DFT results

| compound | symmetry | case | theory | remark | result | experiment |
|---|---|---|---|---|---|---|
| Pu3 Si2 | P4/mbm | Al_Si, on 1 of 12 sublattice sites | PBEsol | - | D(E) averaged from about 0.4 eV below to about 0.4 eV above EF 3.018 states/eV per atom; near-EF spin polarization 75.30 %; cell spin magnetic moment 98.69 μB; max. atomic spin moment ms 4.928 μB | - |
| Pd6 Sc5 Y1 | Cmmm | - | r²SCAN | - | bare intraband plasma frequency ħω_p 5.98 eV; smallest principal Drude plasma energy ħω_p 5.85 eV; energy of the lowest plasmon mode 10.80 eV; plasmonic quality factor −ε1/ε2 at 633 nm 0.93; solar absorptance αs (opaque) 38 %; daylight transmittance of a 10 nm film 57 % | - |
| In1 Sb1 Se1 | C2/m | - | r2SCAN+rVV10 | - | bulk modulus B0 29 GPa | - |
| indium monosulfide | R3m | -2.4% equibiaxial strain in (0001) | BEEF-vdW | - | computed smallest direct gap 1.309 eV | unstrained InS (Pnnm): smallest direct gap 2.45 eV (single crystal, 290 K, electroreflectance) |
| fluorobenzoic acid | P21/c | - | r2SCAN+rVV10 | - | number of 2p electrons per fluorine atom in filled states 5.3; centre of gravity of the occupied F 2p states with respect to the top of the valence band -5.46 eV | - |
| zinc-blende CdTe | F-43m | P on Te's site next to a vacancy of Cd | HSE06 | the host may rearrange around P_Te–v_Cd(+1); P_Te–v_Cd can rearrange into a lower defect; the host may rearrange around P_Te(+1) | pair binding energy (P_Te^+ + V_Cd^0 ⇌ (P_Te-V_Cd)^+, energy cost of separating the pair) 1.34 eV | - |
| beta-PbO | Pbcm | at 2 GPa | HSE06+D3 | - | average electron effective mass 0.31 m_0 | - |
| Ca2 O6 Tc1 Y1 | P21/c | - | r²SCAN | - | Curie point Tc 50 K; T_ord (mean field) 92 K; Curie–Weiss temperature 92 K; width of the magnon spectrum 74 meV; spin-wave stiffness coefficient 41 meV Å²; exchange stiffness 0.25 pJ/m | - |
| gallium vanadate | I-4 | - | r2SCAN+U | - | computed lowest direct bandgap 4.07 eV | - |
| La2 Lu2 S1 Se1 Te2 | P2/m | - | PET-OMAD-S (machine-learned potential) | - | formation enthalpy -1.5 eV/atom | - |
| Sr2Ga3 | Cmcm | - | MACE-MPA-0 (machine-learned potential) | - | volume 28 Å³/atom | - |
| strontium orthoplumbate | Pbam | - | r²SCAN | - | formation enthalpy -2.3 eV/atom | formation enthalpy -1565 kJ/mol, or -2.317 eV/atom (powder, 298.15 K, isoperibol solution calorimetry in 6M HCl) |